Formula; Symmetry; System; Functional; Remark; Result; measured
tetragonal Nd1 Ru1 Si3; I4mm; -; PBEsol, quasi-harmonic to first order; -; "linear thermal expansivity α averaged from 300 K to 1000 K using the PBEsol functional 9.5 ppm/K; direction-averaged linear CTE at 300 K from PBEsol 8.8 ppm/K; average Grüneisen parameter at 300 K (PBEsol) 1.56; isochoric thermal pressure coefficient at 300 K calculated with the PBEsol functional 3.36 MPa/K"; -
triclinic Fe1 Mg1 Mo2 O8; P1; -; r²SCAN+U; -; "maximum local magnetic moment 3.39 μ_B; μ0M 0.00 T; energy of the lowest non-ferromagnetic order relative to the ferromagnetic state -4 meV per magnetic atom"; -
cubic Rb1 Sn1; P-43m; -; DFT-r2SCAN; -; cell volume per atom 46.8 Å³/atom; Rb1 Sn1 (I41/acd): volume 41.50 Å³/atom (295 K, diffraction)
rhombohedral Er2 Ni1 Sb2; R3m; -; DFT-r2SCAN; 4f levels left out; calculated bandgap 0.00 eV; -
rhombohedral Cu1 F2 Li1; R-3m; -; r²SCAN+rVV10; -; ΔEf -2.24 eV atom⁻¹; -
orthorhombic Li1 Mg1 O4 V1; I212121; -; r²SCAN, of the electrons alone, at long wavelengths; -; "refr. index 1.754; birefringence magnitude 0.040"; -
triclinic I6 Pt1 Te2; P-1; -; r²SCAN+rVV10; -; net spin moment 0.00 μB/atom; -
orthorhombic Ir2 Rh1 Sn3; Amm2; -; DFT-r2SCAN; -; "crystal density 11.83 g/cm³; formation energy with respect to competing phases 8 meV per atom; crystal binding energy relative to isolated atoms 5.24 eV atom⁻¹; Fermi-level density of states 0.20 per eV per atom"; -
cubic CaHfF6; -; compare: unasked; RPBE; -; "volume calculated with the RPBE functional 20.57 Å³/atom; ΔEf (RPBE) -3.805 eV atom⁻¹"; -
HfWVC3; P3m1; -; DFT-PBEsol; -; cell volume per atom 10.3 Å³/atom; -
triclinic B1 Bi1 Li6 N2; P1; -; DFT-HSE06; -; calculated bandgap 2.00 eV; -
orthorhombic Cr2 Li1 O4; Imma; -; r²SCAN+U; -; crystal density 4.31 g/cm³; -
rhombohedral Ca1 Mg1 O6 Sn2; R3; carriers: electrons; PBEsol, with HSE06's band energies; -; "share of electron resistivity from LA and TA phonon scattering (nearest 5%) 5 %; HSE06 electron DOS effective mass 0.34 m0"; -
orthorhombic B1 Co3; Pnma; -; DFT-r2SCAN; -; ΔEf -0.11 eV atom⁻¹; -
monoclinic F3 Mn1; C2/c; -; DFT-HSE06; -; calculated bandgap 2.34 eV; -
monoclinic Ge1 S5 Sr4; P21/m; -; DFT-r2SCAN; -; "crystal density 3.46 g/cm³; formation energy with respect to competing phases 32 meV per atom; crystal binding energy relative to isolated atoms 4.60 eV atom⁻¹"; -
orthorhombic Bi2SiO5; Cmc21; -; DFT-r2SCAN; -; "highest principal lattice thermal conductivity (LTC) at 300 K from an r2SCAN phonon BTE calculation 3.15 W/(m K); phonon mean free path at 50% cumulative lattice thermal conductivity at 300 K (BTE, r2SCAN) 3.8 nm; isotropic average of the lattice thermal conductivity tensor at 300 K without isotopic disorder (phonon Boltzmann equation, r2SCAN meta-GGA) 1.94 W/(m K); Γ_4ph/Γ_total of heat-carrying phonons at 300 K (r2SCAN, BTE) 21 %"; -
orthorhombic Br1 O1 V1; Pmmn; nanosheet, 2 layers; PBE+D3(BJ); -; energy of cleavage 0.29 J m⁻²; -
MnFeAl2; I4/mmm; -; DFT-r2SCAN; -; calculated bandgap 0.00 eV; -
D022 TiAl3; I4/mmm; -; DFT-r2SCAN; -; "mean density of states in a window of roughly ±0.2 eV centred on EF 0.409 states/eV per atom; average electron speed at the Fermi level 4.963 10⁵ m/s"; -
rhombohedral Bi2 Mn1 S2 Te2; R3m; nanosheet, 2 layers; DFT (LDA); -; energy of cleavage 0.44 J m⁻²; -
rhombohedral Li1 Ni1 O2; R-3m; at 10 GPa; CHGNet 0.3.0 (machine-learned potential); -; cell volume per atom 8.0 Å³/atom; -
Pd2OCl2; I41/amd; (112) surface; r²SCAN+rVV10; -; surface formation energy 0.73 J m⁻²; -
monoclinic Al1 F6 Lu1; P21/c; -; DFT-r2SCAN; -; "crystal density 4.56 g/cm³; formation energy with respect to competing phases 29 meV per atom; crystal binding energy relative to isolated atoms 5.75 eV atom⁻¹"; -